Calculated properties

Formula  Symmetry  Case  Functional  Remark  Result  experiment
a-In15.6Sn11.4Mg6.5Ge4.6O61.9  -  -  r2SCAN with HSE06's shift  a learned potential made the glass  refractive index (633 nm) 2.009  -
Bi3LaTe6  P2_1/m  -  HSE06  -  calculated lowest direct bandgap 1.13 eV; calculated fundamental gap including spin–orbit effects 0.21 eV  -
ScVO8Se2  P2_1/c  -  r2SCAN  -  electron effective mass at 3° from the c axis 18 m0; m_e* along b 32 m0  -
GaRhFeTi  F-43m  -  r2SCAN  -  vibrational free energy F_vib at T = 50 K 39 meV atom⁻¹; vibrational free energy F_vib at T = 100 K 37 meV atom⁻¹; vibrational free energy F_vib at T = 200 K 25 meV atom⁻¹; vibrational free energy F_vib at T = 298 K 2 meV atom⁻¹; vibrational free energy F_vib at T = 600 K -110 meV atom⁻¹; vibrational free energy F_vib at T = 1000 K -318 meV atom⁻¹  -
CuRbO  I4/mmm  -  r2SCAN  -  average electron effective mass 0.55 m0  -
AgYSrTe2S  Cmcm  -  r2SCAN+SOC  The undoped crystal's own electrons and holes change the coefficient by 10 μV/K or more up to 10¹⁸ per cm³ at 900 K, and the second set's often at heavier doping and lower temperature too. Those values hang on the gap, and on giving electrons and holes the same relaxation time. r2SCAN usually makes a gap too narrow. HSE06 gives these bands a gap of 1.39 eV  σ/τ (undoped, 600 K) 0.00012 ×10¹⁸ per Ω m s; σ/τ (undoped, 900 K) 0.0072 ×10¹⁸ per Ω m s  -
Al9Sc2Mg  P4/mmm  neutral Sc-on-Mg antisite defect, 48-atom cell, from the pure elements  OFR2  doubtful: it includes the strain energy of another functional's geometry  E_f -2.0 eV  -
RuPuB4(110)  Cmmm  -  r2SCAN  -  surface formation energy 2.8 J m-2  -
MoCaSr2O6  Pmmn  -  GW (G0W0 from r2SCAN)  -  calculated band gap 4.0 eV  MoCaSr2O6 (P21/c): band gap = 2.7 eV (powder, diffuse reflectance)
GaZnPr  P6_3/mmc  -  r2SCAN  -  Δa/a_0 in percent at a ΔV/V_0 of 1% 0.23; percent change in lattice parameter c per 1% change in volume 0.55  -
CrYBr6  C2  -  r2SCAN+U+rVV10  -  V/N 30 Å^3/atom  -
ordered AgAlTe0.5S1.5  C2  -  HSE06  -  calculated lowest direct bandgap 2.64 eV  -
monoclinic BiBaO3  C2/m  -  HSE06  -  V/N 16 Å^3/atom  volume = 16.42 Å³/atom (diffraction)
AuAsOS  P2_1  O vacancy, site 2a at 0.08 -0.08 0.47  HSE06  further charges may be stable  trap level E_t − E_v (+2/+1) 0.30 eV; trap depth E_c − E_t (+2/+1) 2.57 eV; trap level E_t − E_v (+1/0) 0.56 eV; trap depth E_c − E_t (+1/0) 2.31 eV  -
BiMgBa2As  Cmc2_1  -  r2SCAN  -  r²SCAN bandgap excluding SOC 0.67 eV  -
Y3LaO6  P1  no spin  r2SCAN+rVV10  -  ρ 5.25 g/cm3; E_coh 7.17 eV atom⁻¹  -